- Mg2Ge2AsP3 (C2): r2SCAN volume 22.7 Å³ per atom
- orthorhombic CoNiAs (Amm2): r2SCAN volume 12.2 Å³ per atom
- hexagonal TiPdSi (P-6m2): vdW-DF3-opt1 volume 14.6 Å³ per atom
- rhombohedral ScTiNi2Sn2 (R3m): r2SCAN volume 18.2 Å³ per atom
- orthorhombic Sr2TaN3 (Cmc2_1): r2SCAN volume 18.8 Å³ per atom [observed: Sr2TaN3 (C2/c): volume = 17.68 Å³/atom (diffraction)]
- orthorhombic TaNi3 (Fmmm): LDA volume 11.6 Å³ per atom [observed: TaNi3 (Pmmn): volume = 12.22 Å³/atom (diffraction)]
- monoclinic Sc6Si2TeSe3 (C2): PET-MAD-S 1.6 (machine-learned potential) volume 21.5 Å³ per atom
- monoclinic MnNbVSe4 (Cm): r2SCAN volume 20.4 Å³ per atom